Computed values

| formula | symmetry | system | method | volume per atom [Å^3/atom] | experiment |
|---|---|---|---|---|---|
| SrBiSbO₆ | P-31m, no. 162 | random alloy | DFT (r2SCAN) | 15.3 | - |
| CrMn₂Pd₁₃Zr₂ | P-62m, no. 189 | - | DFT (r2SCAN) | 15.4 | - |
| CMoNbRu | P-6m2, no. 187 | - | r²SCAN+D3(BJ)-ATM | 13.2 | - |
| Au₂In₂Pd | P-3m1, no. 164 | - | PET-OMat-S (machine-learned potential) | 21.3 | - |
| stannite Cu₂GeTe₄Zn | - | - | BEEF-vdW | 28.9 | - |
| Co₆Hf₂Sc₃Ta | Cmmm, no. 65 | - | SevenNet-l3i5 (machine-learned potential) | 15.6 | - |
| AsBi₅Ca₈ | I-4, no. 82 | - | r²SCAN+rVV10 | 30.4 | - |
| tetragonal beta-Bi₂O₃ | - | - | hybrid DFT (HSE06) | 17.7 | volume = 16.88 Å³/atom (diffraction) |
| Cd4TeS3 | R3m | - | r²SCAN+rVV10 | 27.2 | - |
| CoMnMoTi | P4mm, no. 99 | - | PET-OMat-S (machine-learned potential) | 13.5 | - |
| La₂PtTe | R-3m, no. 166 | - | BEEF-vdW | 31.9 | - |
| YPt2Zn | Pnma | - | DFT (r2SCAN) | 18.0 | - |